{"compound": "La4PTe3", "space_group": "I4/mmm, tetragonal", "method": "r2SCAN+rVV10", "energy above hull [meV/atom]": 50, "cohesive energy [eV/atom]": 5.33, "states at Fermi level [per eV per atom]": 0.50, "unenhanced Sommerfeld coefficient [mJ/(mol K²)]": 9.36, "density [g/cm³]": 6.23, "formation energy with spin-orbit coupling [eV/atom]": -1.827}
{"compound": "Eu3Pd2P4", "space_group": "C2/m, monoclinic", "method": "r2SCAN meta-GGA", "energy above hull [meV/atom]": 0.0, "cohesive energy [eV/atom]": 4.32, "states at Fermi level [per eV per atom]": 0.72, "unenhanced Sommerfeld coefficient [mJ/(mol K²)]": 15.39, "density [g/cm³]": 7.22}
{"compound": "Ti3PtC", "space_group": "Cmcm, orthorhombic", "method": "r2SCAN meta-GGA", "energy above hull [meV/atom]": 34, "cohesive energy [eV/atom]": 6.37, "states at Fermi level [per eV per atom]": 0.49, "unenhanced Sommerfeld coefficient [mJ/(mol K²)]": 5.75, "density [g/cm³]": 8.25, "formation energy with spin-orbit coupling [eV/atom]": -0.904}
{"compound": "CoTeO4", "space_group": "P21/c", "method": "r2SCAN+U", "isochoric heat capacity (50 K) [J/(mol K)]": 11.4, "isochoric heat capacity (100 K) [J/(mol K)]": 40.8, "isochoric heat capacity (200 K) [J/(mol K)]": 85.8, "isochoric heat capacity (298 K) [J/(mol K)]": 110.4, "isochoric heat capacity (600 K) [J/(mol K)]": 137.4, "isochoric heat capacity (1000 K) [J/(mol K)]": 145.2}
{"compound": "TaNbAsP", "space_group": "Pc, monoclinic", "method": "PBEsol+DMFT", "electronic heat capacity coefficient γ [mJ/(mol K²)]": 0.380}
{"compound": "Sc2InGaN4", "space_group": "R-3m", "method": "DFT (PBEsol)", "entropy at 298.15 K [J/(mol K)]": 154.40}
{"compound": "β-LiFePO4", "method": "r2SCAN+U", "vibrational entropy (50 K) [J/(mol K)]": 4.2, "vibrational entropy (100 K) [J/(mol K)]": 22.4, "vibrational entropy (200 K) [J/(mol K)]": 69.3, "vibrational entropy (298 K) [J/(mol K)]": 110.6, "vibrational entropy (600 K) [J/(mol K)]": 207.2, "vibrational entropy (1000 K) [J/(mol K)]": 289.1, "measured": "LiFePO4 (Pnma): standard entropy 131 J/(mol K) (powder, 298.15 K, integration of heat capacity measured from 2 K)"}
{"compound": "La3Nb8O24", "space_group": "C2/m, monoclinic", "method": "r2SCAN meta-GGA", "energy above hull [meV/atom]": 12, "cohesive energy [eV/atom]": 6.90, "states at Fermi level [per eV per atom]": 0.08, "unenhanced Sommerfeld coefficient [mJ/(mol K²)]": 6.7, "density [g/cm³]": 5.22}
{"compound": "Cs3(HSeO4)(SeO4)", "space_group": "P21/m", "method": "r2SCAN meta-GGA", "vibrational entropy (50 K) [J/(mol K)]": 81, "vibrational entropy (100 K) [J/(mol K)]": 179, "vibrational entropy (200 K) [J/(mol K)]": 312, "vibrational entropy (298 K) [J/(mol K)]": 409, "vibrational entropy (600 K) [J/(mol K)]": 608, "vibrational entropy (1000 K) [J/(mol K)]": 771}
{"compound": "Mg3Sn4", "space_group": "R-3m", "method": "r2SCAN meta-GGA", "energy above hull [meV/atom]": 153, "cohesive energy [eV/atom]": 2.61, "states at Fermi level [per eV per atom]": 0.42, "unenhanced Sommerfeld coefficient [mJ/(mol K²)]": 6.93, "density [g/cm³]": 5.14, "formation energy with spin-orbit coupling [eV/atom]": -0.015}
{"compound": "Co2Fe", "space_group": "I4/mcm", "method": "PBEsol+DMFT", "electronic heat capacity coefficient γ [mJ/(mol K²)]": 72.51}
{"compound": "Y2RuZn2", "space_group": "Immm, orthorhombic", "method": "r2SCAN meta-GGA", "energy above hull [meV/atom]": 41, "cohesive energy [eV/atom]": 3.87, "states at Fermi level [per eV per atom]": 0.61, "unenhanced Sommerfeld coefficient [mJ/(mol K²)]": 7.20, "density [g/cm³]": 6.75}
{"compound": "Cu2NiAsS4", "space_group": "I-42m", "method": "PBEsol+DMFT", "electronic heat capacity coefficient γ [mJ/(mol K²)]": 22.288}
{"compound": "BaAu2As2", "space_group": "P21/m, monoclinic", "method": "r2SCAN meta-GGA", "energy above hull [meV/atom]": 55, "cohesive energy [eV/atom]": 3.55, "states at Fermi level [per eV per atom]": 0.41, "unenhanced Sommerfeld coefficient [mJ/(mol K²)]": 4.85, "density [g/cm³]": 9.74, "formation energy with spin-orbit coupling [eV/atom]": -0.627}
{"compound": "Ca3As2F4", "space_group": "C2221", "method": "a learned potential, harmonic, on a structure that the potential relaxed and DFT didn't", "ratio of the lowest phonon gap's upper edge to its lower (1 if there is no gap) by a learned potential": 1, "zero-point energy by a learned potential [meV per atom]": 41.2, "vibrational entropy at 298 K by a learned potential [J/(mol K)]": 245.7}
{"compound": "PdAuF4", "space_group": "C2/c, monoclinic", "method": "r2SCAN meta-GGA", "energy above hull [meV/atom]": 95, "cohesive energy [eV/atom]": 2.99, "states at Fermi level [per eV per atom]": 0.31, "unenhanced Sommerfeld coefficient [mJ/(mol K²)]": 4.38, "density [g/cm³]": 6.55, "formation energy with spin-orbit coupling [eV/atom]": -1.155}